According to r2SCAN meta-GGA, Al5Ga2P4Sb3 in R3m, rhombohedral (+1.5% (11-20) biaxial strain) has a cell length a of 4.112 angstrom, a unit-cell edge length c of 71.23 angstrom, a theoretical density of 3.689 g cm⁻³, a mean nearest-neighbor separation of 2.458 angstrom, a shortest bond length from Sb to its first coordination sphere of 2.579 angstrom and a longest Sb–neighbour distance in the first coordination sphere of 2.689 angstrom.
At the DFT (PBEsol) level, the protactinium chloride PaCl4 in I41/amd, tetragonal shows a cell length a of 8.290 angstrom, a unit-cell edge length c of 7.484 angstrom, a theoretical density of 4.815 g cm⁻³, a mean nearest-neighbor separation of 2.657 angstrom and a closest atom–atom distance of 2.657 angstrom. As measured, it has a = 8.377, c = 7.479 Å and a density of 4.72 g/cm³ (tetragonal).
According to rev-vdW-DF2, 3R-WSe2 in R3m, rhombohedral (-0.5% (0001) biaxial strain) has a cell length a of 3.285 angstrom, a unit-cell edge length c of 19.70 angstrom, a theoretical density of 9.248 g cm⁻³, a mean nearest-neighbor separation of 2.535 angstrom, a shortest bond length from Se to its first coordination sphere of 2.535 angstrom and a longest Se–neighbour distance in the first coordination sphere of 2.536 angstrom. As measured, unstrained WSe2 (hexagonal, P63/mmc) has a density of 9 g/cm³.
According to HSE06 hybrid DFT, Cd3HgS4 in Amm2 (-0.75% biaxial strain in the (010) plane) has a cell length a of 4.165 angstrom, a b-axis length of 10.21 angstrom, a unit-cell edge length c of 10.10 angstrom, a theoretical density of 5.154 g cm⁻³, a mean nearest-neighbor separation of 2.514 angstrom and a shortest bond length from Hg to its first coordination sphere of 2.510 angstrom.
According to r2SCAN+D3(BJ), Pt4TaSe7Te3 in P3m1, trigonal has a cell length a of 3.771 angstrom and a unit-cell edge length c of 27.85 angstrom.
According to r2SCAN meta-GGA, substitutional O on the S site in calcium bismuth sulfide Ca2BiS in R-3m, rhombohedral (substituted fraction x = 1/7) has a cell length a of 4.046 angstrom, a unit-cell edge length c of 22.91 angstrom, a mean dopant–neighbour distance over the 6 closest atoms of 2.559 angstrom and a change in average atomic volume of -2.867 %.
At the RPBE level, cubic Laves phase Ir2Lu shows a cell length a of 7.559 angstrom. In the lab, Ir2Lu (Fd-3m) shows a = 7.443 Å (C15).
At the r2SCAN meta-GGA level, substitutional Ge on the Ga site in intermetallic Sc4Pd2CuGa in R-3m, rhombohedral (substituted fraction x = 1/4) shows a cell length a of 4.658 angstrom, a unit-cell edge length c of 22.89 angstrom, a mean dopant–neighbour distance over the 14 closest atoms of 3.064 angstrom and a change in average atomic volume of -0.006 %.
At the r2SCAN meta-GGA level, substitutional Pb on the Ti site in cubic Al3Ti (x_Pb = 25%) shows a cell length a of 4.050 angstrom, a mean dopant–neighbour distance over the 12 closest atoms of 2.944 angstrom and a change in average atomic volume of 7.342 %.
According to r2SCAN+D4, L12 PtFe3 has a cell length a of 3.736 angstrom. When PtFe3 (Pm-3m) is measured, a = 3.87 Å (diffraction).
At the r2SCAN meta-GGA level, substitutional Pb on the Ga site in intermetallic RhCoZnGa in F-43m, cubic (substituted fraction x = 1/8) shows a cell length a of 5.892 angstrom, a mean dopant–neighbour distance over the 8 closest atoms of 2.628 angstrom and a change in average atomic volume of 2.441 %.
According to r2SCAN+D3(BJ), LaIBr2 in Cmc21, orthorhombic (uniaxial strain ∥ [100]: +1%) has a cell length a of 4.337 angstrom, a b-axis length of 13.42 angstrom, a unit-cell edge length c of 9.564 angstrom, a theoretical density of 5.079 g cm⁻³, a mean nearest-neighbor separation of 3.085 angstrom and a shortest bond length from I to its first coordination sphere of 3.304 angstrom.
At the DFT (PBE) level, monoclinic perovskite MnBiO3 in C2/c, monoclinic shows a cell length a of 9.638 angstrom, a b-axis length of 5.614 angstrom, a unit-cell edge length c of 9.784 angstrom and a beta of 109.23 deg. When it is measured, a = 9.552, b = 5.627, c = 9.878 Å (single crystal, 300 K, single-crystal X-ray diffraction, on the paper's own axes).
At the r2SCAN meta-GGA level, the lithium cadmium tin sulfide Li2CdSnS4 in I-42m, tetragonal (-3% (001) biaxial strain) shows a cell length a of 5.493 angstrom, a unit-cell edge length c of 11.76 angstrom, a theoretical density of 3.494 g cm⁻³, a mean nearest-neighbor separation of 2.418 angstrom, a shortest bond length from Li to its first coordination sphere of 2.411 angstrom and a longest Li–neighbour distance in the first coordination sphere of 2.411 angstrom.
According to r2SCAN meta-GGA, the cadmium oxide CdO in P63mc, hexagonal has a cell length a of 3.623 angstrom, a unit-cell edge length c of 11.62 angstrom, a theoretical density of 6.455 g cm⁻³ and a mean nearest-neighbor separation of 2.204 angstrom. In the lab, CdO (Fm-3m) shows a density of 8.11 g/cm³ (specific gravity).
At the DFT (PBEsol) level, substitutional Cl on the F site (site 2 of 6) in TiBa2OF6 in Cc, monoclinic (substituted fraction x = 1/24) shows a cell length a of 11.40 angstrom, a b-axis length of 9.426 angstrom, a unit-cell edge length c of 7.205 angstrom, a mean distance between the dopant and the closest atom of 2.363 angstrom and a change in average atomic volume of 2.477 %.
According to r2SCAN meta-GGA, Ca2BaPAs in P4mm, tetragonal has a cell length a of 5.023 angstrom, a unit-cell edge length c of 7.193 angstrom, a theoretical density of 2.959 g cm⁻³, a mean nearest-neighbor separation of 2.864 angstrom and an average distance from As to its 4 nearest neighbors of 3.048 angstrom.
According to r2SCAN meta-GGA, ZrTaNb in P3m1 has a cell length a of 4.755 angstrom, a unit-cell edge length c of 2.987 angstrom, a theoretical density of 10.37 g cm⁻³, a mean nearest-neighbor separation of 2.873 angstrom, a shortest bond length from Nb to its first coordination sphere of 2.848 angstrom and a longest Nb–neighbour distance in the first coordination sphere of 2.987 angstrom.
According to r2SCAN meta-GGA, PbBiO2F in P21/m (+1.5% uniaxial strain along [001]) has a cell length a of 6.516 angstrom, a b-axis length of 3.842 angstrom, a unit-cell edge length c of 7.924 angstrom, a theoretical density of 8.499 g cm⁻³, a mean nearest-neighbor separation of 2.353 angstrom and a shortest bond length from O to its first coordination sphere of 2.260 angstrom.
According to DFT (PBEsol), intermetallic Y3Ni2Au in P4/mmm, tetragonal has a cell length a of 3.400 angstrom, a unit-cell edge length c of 10.30 angstrom, a theoretical density of 8.104 g cm⁻³ and a mean nearest-neighbor separation of 2.930 angstrom.
According to r2SCAN meta-GGA, intermetallic YPd in P21/m, monoclinic has a cell length a of 3.744 angstrom, a b-axis length of 4.553 angstrom, a unit-cell edge length c of 5.571 angstrom, a theoretical density of 7.251 g cm⁻³, a mean nearest-neighbor separation of 2.904 angstrom and an average distance from Y to its 7 nearest neighbors of 2.984 angstrom.
According to r2SCAN meta-GGA, NiAs-type MgSe (+2% (0001) biaxial strain) has a cell length a of 3.918 angstrom, a unit-cell edge length c of 6.359 angstrom, a theoretical density of 4.058 g cm⁻³, a mean nearest-neighbor separation of 2.765 angstrom, a shortest bond length from Mg to its first coordination sphere of 2.765 angstrom and a longest Mg–neighbour distance in the first coordination sphere of 2.765 angstrom. Experimentally, unstrained MgSe (phase not stated) has a density of 4.21 g/cm³.
According to r2SCAN meta-GGA, intermetallic TiMo5PtAl in Pmm2, orthorhombic has a cell length a of 4.956 angstrom, a b-axis length of 5.000 angstrom, a unit-cell edge length c of 4.969 angstrom, a theoretical density of 10.11 g cm⁻³, a mean nearest-neighbor separation of 2.529 angstrom and an average distance from Mo to its 14 nearest neighbors of 2.891 angstrom.
At the DFT (PBEsol) level, FeNi5As in P4/mmm (at 5 GPa) shows a cell length a of 3.540 angstrom, a unit-cell edge length c of 6.366 angstrom, a theoretical density of 8.828 g cm⁻³, a mean nearest-neighbor separation of 2.352 angstrom, a shortest bond length from Fe to its first coordination sphere of 2.450 angstrom and a longest Fe–neighbour distance in the first coordination sphere of 2.503 angstrom.
According to DFT (PBEsol), a (110) film of MgYAuCu (about 7 Å thick) has a cell length a of 4.748 angstrom, a b-axis length of 6.715 angstrom, a mean nearest-neighbor separation of 2.809 angstrom and a vertical height h between the lowest and highest atoms of 4.869 angstrom.
At the r2SCAN meta-GGA level, intermetallic TaNbMn2Ni4 in P4/mmm, tetragonal (uniaxial strain ∥ [001]: +1%) shows a cell length a of 3.672 angstrom, a unit-cell edge length c of 7.572 angstrom, a theoretical density of 10.06 g cm⁻³, a mean nearest-neighbor separation of 2.596 angstrom, a shortest bond length from Ni to its first coordination sphere of 2.596 angstrom and a longest Ni–neighbour distance in the first coordination sphere of 2.646 angstrom.
According to r2SCAN+rVV10, MoN2F4 in P-1, triclinic (at 2 GPa) has a cell length a of 3.253 angstrom, a b-axis length of 4.274 angstrom, a unit-cell edge length c of 7.122 angstrom, a theoretical density of 3.383 g cm⁻³, a mean nearest-neighbor separation of 1.684 angstrom and a shortest bond length from N to its first coordination sphere of 1.093 angstrom.
At the r2SCAN meta-GGA level, substitutional Ge on the C site (next to 4 Ta and 2 W) in tantalum tungsten carbide Ta5WC6 in C2/m, monoclinic (substituted fraction x = 1/18) shows a cell length a of 10.55 angstrom, a b-axis length of 3.179 angstrom, a unit-cell edge length c of 9.015 angstrom, a mean dopant–neighbour distance over the 6 closest atoms of 2.467 angstrom and a change in average atomic volume of 3.605 %.
According to r2SCAN meta-GGA, Ga7As6Sb in Cm, monoclinic has a cell length a of 7.019 angstrom, a b-axis length of 28.39 angstrom and a unit-cell edge length c of 4.054 angstrom.
At the r2SCAN meta-GGA level, C14 Os2Y in P63/mmc, hexagonal shows a cell length a of 5.272 angstrom and a unit-cell edge length c of 8.916 angstrom. When Os2Y (P63/mmc) is measured, a = 5.307, c = 8.786 Å (MgZn2 type (C14)).
At the HSE06 hybrid DFT level, intermetallic RuGa2 in Fddd, orthorhombic (at 3 GPa) shows a cell length a of 4.698 angstrom, a b-axis length of 8.111 angstrom, a unit-cell edge length c of 8.645 angstrom, a theoretical density of 9.700 g cm⁻³, a mean nearest-neighbor separation of 2.544 angstrom and a shortest bond length from Ru to its first coordination sphere of 2.544 angstrom. Experiment gives RuGa2 (orthorhombic TiSi2 type, Fddd) a = 8.19, c = 8.712 Å (ceramic, powder XRD, on the paper's own axes).
At the r2SCAN meta-GGA level, NaYbP2S6 in P-1 shows a cell length a of 6.926 angstrom, a b-axis length of 7.125 angstrom, a unit-cell edge length c of 9.169 angstrom, an α of 86.97 deg, a beta of 87.92 deg and an angle between the a and b axes of 88.34 deg.